According to r2SCAN+rVV10, rhombohedral HgP<sub>2</sub> (space group R3m, no. 160) has an electron effective mass for density of states calculations of 1.0 m₀, an electron effective density of states (Nc) at 300 K of 2.6e+19 cm^-3, an energy separation to the next conduction band of 0.92 eV, a hole eff. mass of 0.62 m₀, a m*<sub>DOS</sub>,h of 7.0 m₀ and an effective valence band density of states (300 K) of 4.7e+20 cm^-3.
According to r2SCAN with HSE06 band edges, S replacing F in orthorhombic potassium calcium trifluoride (space group Pnma, no. 62) (8d site (0.21, 0.54, 0.71), growth conditions most favorable to the defect) (remark: further charges may be stable) has a formation energy (charge +3, Fermi level at VBM) of -5.94 eV, a formation energy (charge +2, Fermi level at VBM) of -3.58 eV, a formation energy (charge 0, Fermi level at VBM) of 2.59 eV and a formation energy (charge -1, Fermi level at VBM) of 7.55 eV.
At the DFT-r2SCAN level, half-Heusler RhHfAs shows a mean optical dielectric constant of 15.92.
According to HSE06 + SOC, n-type carriers in cubic NbTl<sub>3</sub>S<sub>4</sub> (space group I-43m, no. 217) has a Seebeck coefficient at 900 K and a carrier concentration of 1e+18 cm⁻³ of -673 μV/K, a Seebeck coefficient at 900 K and a carrier concentration of 1e+19 cm⁻³ of -475 μV/K, a Seebeck coefficient at 900 K and a carrier concentration of 1e+20 cm⁻³ of -286 μV/K and a Seebeck coefficient at 900 K and a carrier concentration of 1e+21 cm⁻³ of -143 μV/K.
At the revPBE level, zinc-blende CuCl (space group F-43m) shows a V/N of 20.9 A^3/atom. Measurements on CuCl (F-43m) find a volume of 19.90 Å³/atom (diffraction).
At the r2SCAN+U level, monoclinic MnLi<sub>2</sub>F<sub>5</sub> (space group C2/c, no. 15) shows a Mn 3d electron count per atom (filled states) of 4.8, a mean energy of the filled manganese 3d states measured from the valence band edge of -3.44 eV, a F 2p electron count per atom (filled states) of 5.7 and a mean energy of the filled fluorine 2p states measured from the valence band edge of -3.53 eV.
At the DFT-r2SCAN level, tetragonal IrNi<sub>3</sub> (space group I4/mmm, no. 139) shows a calculated band gap of 0.00 eV.
According to r2SCAN+rVV10 shifted to the HSE06 gap, Ta3TeBr7 (space group Cm) has a calculated onset energy in excess of the band gap E<sub>g</sub> of 0.02 eV, an E<sub>onset</sub> (direct absorption, α = 10/μm) of 1.58 eV, a direct-transition absorption coefficient α(589 nm) of 0.00 per μm and a theoretical maximum power conversion efficiency of a 0.5 μm thick solar cell from direct absorption of 22.9 %.
According to DFT-r2SCAN, tetragonal Au<sub>4</sub>Rb<sub>2</sub>K<sub>4</sub>BrCl (space group I-4m2, no. 119) has a m<sub>e</sub>* of 0.35 m₀.
At the DFT-r2SCAN level, orthorhombic Nd<sub>2</sub>NCl<sub>3</sub> (space group Pbcn, no. 60) (remark: 4f levels left out) shows a formation energy relative to the convex hull of 0.0 meV/atom and a calculated density of 4.67 g/cc.
According to DFT-r2SCAN, a randomly substituted solid solution of Zr<sub>6</sub>Fe<sub>0.25</sub>Pt<sub>0.75</sub>Sb<sub>2</sub> (space group P-62m, no. 189) has an avg. NN spacing (Zr–Fe) of 2.57 Å and an avg. NN spacing (Zr–Pt) of 2.71 Å.
At the r2SCAN+rVV10 level, monoclinic CrK<sub>3</sub>S<sub>3</sub> (space group C2/m, no. 12) shows a net magnetic moment μ of 0.00 μB per atom.
According to a hydrogen-like model (on r2SCAN+rVV10's band mass), Sb replacing Te in rhombohedral SnGe<sub>7</sub>Te<sub>8</sub> (space group R3m, no. 160) (remark: a hydrogen-like estimate) has an acceptor transition level relative to the valence band maximum of 0.00 eV and a distance of the deepest charge transition level from the closer band edge of 0.00 eV.
At the DFT-r2SCAN level, orthorhombic CuIr<sub>2</sub>Ti<sub>3</sub> (space group Cmmm, no. 65) shows a calculated energy gap including spin-orbit interaction of 0.00 eV.
At the DFT-r2SCAN level, BaPdCu2 (space group R3m) shows a ρ × λ (worst axis) of 31.1 ×10⁻¹⁶ Ω m².
At the r2SCAN+U level, orthorhombic Ni<sub>2</sub>Ca<sub>2</sub>O<sub>5</sub> (space group Pbam, no. 55) shows a V/N of 11.1 A^3/atom.